Q: What does DFT-PBE give for GaAl4As5 (100) in Imm2, no. 44 (8.0 Å film)?
A: The surface electron affinity is 4.17 eV.

Q: What does DFT-r2SCAN give for cobalt diarsenide in Fdd2, no. 43?
A: The net magnetic moment is 0.00 μB/atom.

Task: estimate the DFT-r2SCAN result for Pd2Cu3Hg4In in P4/mmm.
Answer: density 13.11 g/cm³, energy above competing phases 128 meV/atom, cohesive energy 2.46 eV/atom and states at Fermi level 0.31 per eV per atom

Q: What does DFT-PBEsol give for hcp hafnium in P6_3/mmc, no. 194 (at 1 GPa)?
A: The lowest optical phonon at the zone centre (negative if imaginary) is 77.80 cm⁻¹, the resistivity from phonons at 300 K (in the basal plane) is 30.43 μΩ cm, the resistivity from phonons at 300 K (along c) is 27.54 μΩ cm, the electron-phonon coupling constant λ is 0.412 and the electrons' mean free path at 300 K is 5.114 nm.
In the lab, Hf (P63/mmc) at ambient pressure shows an electron–phonon coupling constant of 0.34 (by McMillan's formula). In the lab, Hf (hexagonal, P63/mmc) at ambient pressure shows a resistivity of 32 μΩ cm (single crystal, in the basal plane, 273 K) and a resistivity of 32.7 μΩ cm (single crystal, along c, 273 K).

Task: estimate the DFT-r2SCAN result for a Ge-for-As substitution in cesium metaarsenite in Pbcm, no. 57.
Answer: room-temperature width of the acceptor's emission band 0.69 eV

Task: estimate the DFT-PBEsol result for wurtzite zinc oxide in P6_3mc, no. 186 (+1.2% biaxial strain in the (0001) plane).
Answer: lattice constant a 3.276 Å, lattice constant c 5.162 Å, density 5.632 g/cm³, mean distance to the nearest neighbour 1.982 Å, shortest distance from O to its first shell of neighbours 1.982 Å and longest distance from O to its first shell of neighbours 1.988 Å
In the lab, unstrained ZnO (P63mc) shows a = 3.249, c = 5.206 Å. In the lab, unstrained ZnO (hexagonal, P63mc) shows a density of 5606 kg/m³ (293 K).

Q: What does DFT-r2SCAN give for Sr2TiRuO6 in P4/mbm, no. 127?
A: The spin polarisation of a current along its best direction is 0.0 %, the largest altermagnetic splitting is 0.00 eV, the mean altermagnetic splitting is 0.000 eV and the lead of the best altermagnetic order over the best other is -222.8 meV per magnetic atom.

Q: What does DFT-r2SCAN give for VO2F in Pc?
A: The net magnetic moment is 0.00 μB/atom.

Q: What does DFT-PBEsol give for ZnInAlO4 in R3m, no. 160?
A: The formation energy is -2.11 eV/atom.

Task: estimate the DFT-PBEsol result for Nb2PN in P63/mmc.
Answer: phonon-limited resistivity at 300 K 61.3 μΩ cm

Task: estimate the DFT-PBE result for an atomically thin sheet of zirconium disulfide (on the lattice of SnS2).
Answer: lowest optical phonon at the zone centre (negative if imaginary) 144.3 cm⁻¹

Task: estimate the DFT-PBEsol result for fluorite TiO2 in Fm-3m.
Answer: mean electronic relative permittivity 10.03, long-wavelength refractive index (mean over directions) 3.166 and birefringence (extraordinary less ordinary index) 0.000
Measurements on TiO2 (phase not stated) find a refractive index of 2.7 (at 632 nm, 298 K). Measurements on TiO2 (rutile, P42/mnm) find an electronic permittivity of 7.33 (low temperature) and a size of the birefringence of 0.287 (mean value).

Task: estimate the DFT-r2SCAN result for MgZnS2 in R3m, no. 160.
Answer: formation energy -1.29 eV/atom

Q: What does DFT-r2SCAN give for InTiNbN4 in Ima2?
A: The density is 5.98 g/cm³ and the cohesive energy is 5.64 eV/atom.

Q: What does DFT-r2SCAN give for thallium indium diselenide in R-3m, no. 166 (remark: without LO-TO splitting)?
A: The highest zone-center phonon frequency is 167 cm-1.

Task: estimate the DFT-r2SCAN result for CsGa7 in R-3m.
Answer: volume 23.0 Å³/atom
Experimentally, it has a volume of 22.97 Å³/atom (diffraction).

Task: estimate the PBE0@PBE result for GaAlN2 in R3m, no. 160 (-0.75% uniaxial strain along [11-20]).
Answer: calculated smallest direct gap 4.660 eV

Q: What does DFT-r2SCAN give for Na3AgSn2O6 in C2/m?
A: The formation energy is -1.66 eV/atom.

Task: estimate the DFT-PBEsol result for w-BN in P63mc (-1.6% biaxial strain in the (11-20) plane).
Answer: calculated band gap 4.86 eV
Experiment gives unstrained BN (hexagonal (hBN), P63/mmc) an optical gap of 5.9 eV (electron energy loss spectroscopy).

Q: What does DFT-PBE give for EuIr4B4 in P42/n?
A: The density is 13.63 g/cm³, the energy above competing phases is -35 meV/atom, the cohesive energy is 6.77 eV/atom and the states at Fermi level is 0.64 per eV per atom.

Task: estimate the r2SCAN+rVV10 result for K4Li3As7Te7O42 in P3, no. 143.
Answer: energy above competing phases 30 meV/atom

Task: estimate the DFT-r2SCAN result for IrBeB in P6_3mc, no. 186.
Answer: volume 10.0 Å³/atom

Task: estimate the r2SCAN+rVV10 result for KSn2Cl5 in I4/mcm, no. 140.
Answer: net magnetic moment 0.00 μB/atom

Q: What does DFT-r2SCAN give for RuRhAl2 in Fm-3m, no. 225?
A: The formation energy is -1.01 eV/atom.